First-principles data

| Crystal | Symmetry | System | experimental value | Functional | Result |
|---|---|---|---|---|---|
| tetragonal Al₂Au₂La | I4/mmm | element: Au | - | PBEsol, harmonic, at constant volume | vibrational heat capacity at 298 K from PBEsol harmonic phonon calculations 117.5 J/(mol K) |
| HfTi3C4 | Pm-3m | - | - | PET-OMAD-S (machine-learned potential) | isotropically averaged linear thermal expansion coefficient (TEC) at 300 K 7.021 ppm/°C; Grüneisen parameter at 300 K 1.621; C_p(300 K) 147.12 J/(mol K); entropy at 298.15 K 123.52 J/(mol K) |
| AlB2-type NbB2 | P6/mmm | - | linear thermal expansion coefficient = 8 10⁻⁶/K, heat capacity = 48 J/(mol K) (hexagonal), standard entropy = 37.7 J/(mol K) (298 K) | PET-OMAD-S (machine-learned potential) | isotropically averaged linear thermal expansion coefficient (TEC) at 300 K 7.692 ppm/°C; Grüneisen parameter at 300 K 1.906; C_p(300 K) 50.61 J/(mol K); entropy at 298.15 K 40.86 J/(mol K) |
| trigonal Al₂CaSi₂ | P-3m1 | - | Sommerfeld coefficient = 0.52 mJ/(mol K²) (Al2CaSi2 type, relaxation calorimetry) | PBEsol with the coupling to phonons | electronic specific heat coefficient γ 2.16 mJ/(mol K²) |
| B2 NiAl | Pm-3m | - | linear thermal expansion coefficient = 14.8 10⁻⁶/K (mean up to 800 C), heat capacity = 45.9 J/(mol K) (300 K), standard entropy = 12.93 cal/(mol K) (CsCl type, 298 K) | LDA | isotropically averaged linear thermal expansion coefficient (TEC) at 300 K 11.48 ppm/°C; Grüneisen parameter at 300 K 1.958; C_p(300 K) 45.68 J/(mol K); entropy at 298.15 K 50.58 J/(mol K) |
| Be2TcN3 | P63/mmc | - | - | PBEsol, quasi-harmonic to first order, at constant pressure, with the electrons' part, if any | PBEsol specific heat at constant pressure at 300 K 85.2 J/(mol K) |
| hexagonal Sn₂NbSc₂B₄ | P-6m2 | - | - | a learned potential, quasi-harmonic to first order, at constant pressure, on a structure that the potential relaxed and DFT didn't | constant-pressure heat capacity at 300 K from a machine-learning potential 170.1 J/(mol K) |
| LaIrSi3 | I4mm | - | heat capacity = 106 J/(mol K) (BaNiSn3-type tetragonal, ceramic, 300 K, relaxation calorimetry) | PBEsol | wavenumber of the lowest-lying optical phonon at the Brillouin zone centre (negative if imaginary) 115.2 cm^-1; isotropically averaged linear thermal expansion coefficient (TEC) at 300 K 7.926 ppm/°C; Grüneisen parameter at 300 K 1.514; C_p(300 K) 114.05 J/(mol K); entropy at 298.15 K 142.90 J/(mol K) |
| stishovite (SiO2) | P42/mnm | - | linear thermal expansion coefficient = 8 10⁻⁶/K (stishovite, along a, 291 to 773 K), linear thermal expansion coefficient = 4.1 10⁻⁶/K (stishovite, along c, 298 to 673 K), Grüneisen parameter = 1.6 (stishovite, zero-pressure value, from shock and thermal expansion data), heat capacity = 42.99 J/(mol K) (298.15 K, evaluated compilation) | PET-OMAD-S (machine-learned potential) | wavenumber of the lowest-lying optical phonon at the Brillouin zone centre (negative if imaginary) 189.9 cm^-1; isotropically averaged linear thermal expansion coefficient (TEC) at 300 K 4.449 ppm/°C; α_⊥c(300 K) 6.115 ppm/°C; linear thermal expansion coefficient parallel to the c axis at 300 K 1.118 ppm/°C; Grüneisen parameter at 300 K 1.226; C_p(300 K) 42.84 J/(mol K) |
| rhombohedral CrLi₃O₂F₂ | R-3m | - | - | harmonic phonons (r2SCAN+U, with PBEsol+U's Born charges) | r2SCAN+U most negative phonon frequency (0 if no imaginary modes) 0 cm^-1; phonon ω_max (r2SCAN+U) 704 cm^-1; ⟨ω_ph⟩ (r2SCAN+U) 364 cm^-1; r2SCAN+U top-to-bottom frequency ratio of the first phonon gap (1 if gapless) 1; zero-point energy (r2SCAN+U) 67.7 meV atom⁻¹; phonon entropy at 298 K calculated with r²SCAN+U 128.0 J/(mol K) |
| tetragonal LiNaCl₂ | P4/mmm | - | - | r2SCAN+rVV10, harmonic, at constant volume | harmonic heat capacity at 298 K by r2SCAN 94.0 J/(mol K) |
| hexagonal Bi₂Pd₃Lu₃As | P-62m | - | - | PBEsol, quasi-harmonic to first order, at constant pressure, with the electrons' part, if any | PBEsol specific heat at constant pressure at 300 K 230.4 J/(mol K) |
| hexagonal AlB₂ | P6/mmm | - | heat capacity = 43.64 J/(mol K) (AlB2 type), standard entropy = 34.73 J/(mol K) (298.15 K) | PBEsol | isotropically averaged linear thermal expansion coefficient (TEC) at 300 K 9.337 ppm/°C; Grüneisen parameter at 300 K 1.640; C_p(300 K) 48.48 J/(mol K); entropy at 298.15 K 36.18 J/(mol K) |
| cubic Zn₂Na | Fd-3m | - | - | PET-OMAD-S (machine-learned potential) | wavenumber of the lowest-lying optical phonon at the Brillouin zone centre (negative if imaginary) 96.12 cm^-1; isotropically averaged linear thermal expansion coefficient (TEC) at 300 K 37.17 ppm/°C; Grüneisen parameter at 300 K 1.982; C_p(300 K) 77.10 J/(mol K); entropy at 298.15 K 118.11 J/(mol K) |
| KLuTe2 | R-3m | - | - | r2SCAN+rVV10, harmonic | phonon cutoff frequency from r2SCAN 175 cm^-1; largest-magnitude imaginary frequency in the r2SCAN phonon spectrum (shown as negative, 0 if none) 0 cm^-1; lowest zone-center optical phonon frequency (dispersion-corrected r2SCAN, negative if imaginary) 92 cm^-1; harmonic heat capacity at 298 K by r2SCAN 97.6 J/(mol K); r2SCAN K-projected mean phonon frequency ⟨ω⟩ 116 cm^-1; RMS displacement of K along one axis at 298 K (r2SCAN+rVV10) 0.137 Å |
| rock salt BaSe | Fm-3m | - | standard entropy = 91 J/(mol K) (cubic) | PBE | isotropically averaged linear thermal expansion coefficient (TEC) at 300 K 15.56 ppm/°C; Grüneisen parameter at 300 K 1.530; C_p(300 K) 50.08 J/(mol K); entropy at 298.15 K 93.62 J/(mol K) |
| hexagonal SnKAs | P6₃mc | - | - | PBEsol | entropy at 298.15 K 128.13 J/(mol K) |
| trigonal Ag₃MgLi₂ | P-3m1 | - | - | PBEsol | isotropically averaged linear thermal expansion coefficient (TEC) at 300 K 26.96 ppm/°C; Grüneisen parameter at 300 K 1.941; C_p(300 K) 144.42 J/(mol K); entropy at 298.15 K 213.66 J/(mol K) |
| orthorhombic PdKRbP₂ | Cmcm | element: Rb | - | r2SCAN+rVV10, harmonic | ratio of upper to lower edge energy of the lowest-energy phonon gap with the r2SCAN meta-GGA (taken as 1 if gapless) 1.21; phonon zero-point energy computed with the r2SCAN functional 29.8 meV atom⁻¹; DFT (r2SCAN) vibrational entropy at T = 298 K 191.5 J/(mol K); r2SCAN Rb-projected mean phonon frequency ⟨ω⟩ 65 cm^-1; mean force constant of Rb (r2SCAN) 23 N/m; one-dimensional root-mean-square displacement of rubidium at 0 K from r2SCAN 0.0579 Å |
| monoclinic SnSrBaO₄ | C2/m | - | - | a learned potential, harmonic, at constant volume, on a structure that the potential relaxed and DFT didn't | MLIP harmonic C_V(298 K) 145.6 J/(mol K) |
| 4H-ZnS | P6₃mc | - | ZnS (sphalerite, F-43m): standard entropy = 58.66 J/(mol K) (298.15 K) | PET-OMAD-S (machine-learned potential) | entropy at 298.15 K 58.82 J/(mol K) |
| trigonal IrKTe₂ | P-3m1 | element: Te | - | a learned potential, harmonic, at constant volume, on a structure that the potential relaxed and DFT didn't | MLIP harmonic C_V(298 K) 96.0 J/(mol K) |
| body-centered cubic Nb | - | at 1.5 GPa | Nb (A2 (bcc), Im-3m) at ambient pressure: linear thermal expansion coefficient = 7.31 10⁻⁶/K (273 to 373 K); Nb (Im-3m) at ambient pressure: Grüneisen parameter = 1.68, heat capacity = 24.6 J/(mol K) (298.15 K, evaluated compilation), standard entropy = 36.4 J/(mol K) (298.15 K, evaluated compilation) | PBE | isotropically averaged linear thermal expansion coefficient (TEC) at 300 K 7.377 ppm/°C; Grüneisen parameter at 300 K 1.675; C_p(300 K) 25.17 J/(mol K); entropy at 298.15 K 36.04 J/(mol K) |
| tetragonal BiBa₂NaO | P4/mmm | - | - | PBEsol, quasi-harmonic to first order, at constant pressure | PBEsol specific heat at constant pressure at 300 K 124.5 J/(mol K) |